DFT results

Task: estimate the HSE06 with spin–orbit coupling result for electron carriers in LaAs2P3 in P21/m.
Answer: Seebeck coefficient at 900 K (doping 1e+19 per cm³) -24 μV/K, Seebeck coefficient at 900 K (doping 1e+20 per cm³) -132 μV/K and Seebeck coefficient at 900 K (doping 1e+21 per cm³) -78 μV/K

Q: What does GGA-PBEsol give for KRb2Ag3O6 in P2/m?
A: The theoretical band gap is 0.69 eV.

Q: What does rVV10 give for V2O5 in P-1 (+1% [100] uniaxial strain)?
A: The volume is 13.3 Å³/atom.
Experimentally, unstrained V2O5 (Pmmn) has a volume of 12.91 Å³/atom (diffraction).

Task: estimate the r2SCAN+rVV10 result for Ba2TaS4 in I4/mmm.
Answer: nearest neighbours (Ta–S) 2.39 Å and nearest neighbours (Ba–S) 3.08 Å

Task: estimate the mBEEF result for Hf2Ga2Al(100) in Fdd2 (11.6 Å thin film) (remark: doubtful: it includes the strain energy of another functional's geometry).
Answer: surface energy 1.76 J/m2

Task: estimate the r²SCAN result for Ag substituting for Zn in CaZnO2 in P3121 (1 in 9).
Answer: net spin moment of the cell 1 μB and largest spin moment on one atom 0.275 μB

Task: estimate the r²SCAN result for CaHfAsP in R3m.
Answer: resistivity times mean free path along worst axis 90.9 ×10⁻¹⁶ Ω m²

Task: estimate the r2SCAN+rVV10 shifted to the HSE06 gap result for Rb2(N3)Br in P4/mbm.
Answer: onset of direct absorption at 1 per μm 5.65 eV, theoretical onset above band gap 0.42 eV, onset of direct absorption at 10 per μm 6.02 eV, direct absorption at 589 nm 0.00 per μm and efficiency of an ideal solar cell 0.5 μm thick by direct absorption 0.0 %